DFT results

Within PBEsol, NaAlSi (space group P4/nmm) (+2% biaxial strain in the (001) plane) is found to have an a of 4.188 Å, a length of lattice vector c of 7.214 Å, a ρ$_{calc}$ of 2.049 g/cm³, a mean nearest-neighbor separation of 2.750 Å, a shortest bond length from Na to its first coordination sphere of 3.097 Å and a longest center-to-vertex distance in the Na coordination polyhedron of 3.563 Å. Experimentally, unstrained NaAlSi (P4/nmm) has a = 4.135, c = 7.379 Å (diffraction).
A two-dimensional crystal of monoclinic TaWS$_{4}$ (space group Cm) (thickness of 2 layers) was studied in r²SCAN+rVV10, where its cleavage energy E$_{cl}$ equals 0.40 J/m^2.